Computed values

crystal  space group  case  expt.  method  average volume per atom [Å^3/atom]
YAgS2  R3m  -  -  r²SCAN  23.7
PbSbAsO$_6$  P$\bar{3}$1c, No. 163  -  -  SevenNet-l3i5 (machine-learned potential)  14.3
BeP2N4  R-3  -  -  optB86b-vdW  9.4
SeOF$_2$  Pca2$_1$, No. 29  -  volume 16.44 Å³/atom (diffraction)  r²SCAN+rVV10  15.6
orthorhombic Sb$_2$S$_3$  -  -  volume 24.25 Å³/atom (diffraction)  PBE  26.6
Na$_2$Cd$_2$O$_3$ (sodium cadmium oxide)  I4$_1$md, No. 109  -  -  r²SCAN+U  15.3
Cu$_2$MgB$_2$O$_6$  Pnnm, No. 58  -  -  r²SCAN  9.3
Ba$_3$Er$_4$O$_9$ (barium erbium oxide)  P3, No. 143  -  Ba3Er4O9 (R3): volume 16.76 Å³/atom (diffraction)  r²SCAN  16.9
zincblende GaSb  F$\bar{4}$3m, No. 216  -  -  PET-OMAD-S (machine-learned potential)  28.5
MgRuB (magnesium ruthenium boride)  P6$_2$22, No. 180  -  -  r²SCAN  13.2
beta-tridymite SiO2  P63/mmc  -  volume 15.23 Å³/atom (diffraction)  r²SCAN  16.9
hcp Cd  P63/mmc  +1.5% biaxial strain in the (10-10) plane  unstrained Cd (P63/mmc): volume 21.59 Å³/atom (diffraction)  r²SCAN  22.2
BaAgBi  P63/mmc  -  volume 32.17 Å³/atom (293 K, diffraction)  PET-OMAD-S (machine-learned potential)  32.1
Ni-Zn-Pt compound Ni$_3$Zn$_2$Pt  C2/m, No. 12  -  -  PBE  12.6
CsCl-type AlRu  -  -  volume 13.39 Å³/atom (diffraction)  SevenNet-0 (machine-learned potential)  13.6
Zn2MnPCl3  Pmm2  -  -  r²SCAN  22.8
ordered BiBr$_{1.5}$Cl$_{1.5}$  P312, No. 149  -  -  r²SCAN+rVV10  33.0
Ta-Ni compound TaNi  P4/mmm, No. 123  -  -  r²SCAN  14.2
Sr$_2$NH  R$\bar{3}$m, No. 166  -  -  PBEsol  19.3
CdS (cadmium sulfide)  Cmc2$_1$, No. 36  -  CdS (F-43m): volume 24.81 Å³/atom (diffraction)  PBEsol  24.8
Ge$_2$SiO$_6$  C2, No. 5  -  -  r²SCAN  13.2
CaSnS$_2$ (calcium tin sulfide)  R$\bar{3}$m, No. 166  -  -  vdW-DF-cx  23.7
LaBiB$_2$O$_6$  P1, No. 1  -  -  r²SCAN  13.0
KFe$_2$O$_4$ (potassium iron oxide)  P$\bar{1}$, No. 2  -  -  r²SCAN+U+rVV10  13.6